First-principles data

cubic Ti-Mn-Pt-Al compound TiMnPtAl (F$\bar{4}$3m) was studied in r2SCAN meta-GGA, where its mean phonon frequency (Ti) equals 270 cm-1, its mean phonon frequency (Mn) equals 236 cm-1, its mean phonon frequency (Pt) equals 134 cm-1 and its mean phonon frequency (Al) equals 313 cm-1.

Within r2SCAN meta-GGA, Ti3Al (I4/mmm) is found to have a states at the Fermi level of 0.73 per eV per atom.

Within r2SCAN meta-GGA, hexagonal Ba$_{3}$Ti$_{3}$O$_{6}$(BO$_{3}$)$_{2}$ (P$\bar{6}$2m) is found to have a nearest neighbours (B–O) of 1.37 Å, a nearest neighbours (Ti–O) of 1.88 Å and a nearest neighbours (Ba–O) of 2.71 Å.

antiferroelectric KCN was studied in HSE06+D3 (remark: in the model cell's axes, which needn't be the real crystal's), where its elastic constant C11 equals 29.6 GPa, its elastic constant C12 equals 3.2 GPa, its elastic constant C13 equals 23.1 GPa, its elastic constant C33 equals 44.5 GPa, its elastic constant C44 equals 3.0 GPa and its elastic constant C66 equals 3.9 GPa.

Within r2SCAN meta-GGA, MoRu7 (P-6m2) is found to have a percent change of axes for 1 percent of volume (a) of 0.35 and a percent change of axes for 1 percent of volume (c) of 0.30.

Within r²SCAN with HSE06 band edges, Mg on In's site in In2GeS4 (Pnma) (site 4c at 0.12 0.25 0.64) (remark: further charges may be stable) is found to have a transition level above valence band (+1/-1) of 0.10 eV and a transition level below conduction band (+1/-1) of 1.19 eV.

Within r2SCAN meta-GGA, Bi2MnGeS6 (R3) is found to have an energy of formation of -0.4 eV per atom.

Experiment gives MoO3 (Pnma) a formation enthalpy of -744.5 kJ/mol (powder, combustion calorimetry). Within r2SCAN meta-GGA, MoO3 (P4/nmm) is found to have an energy of formation of -2.0 eV per atom.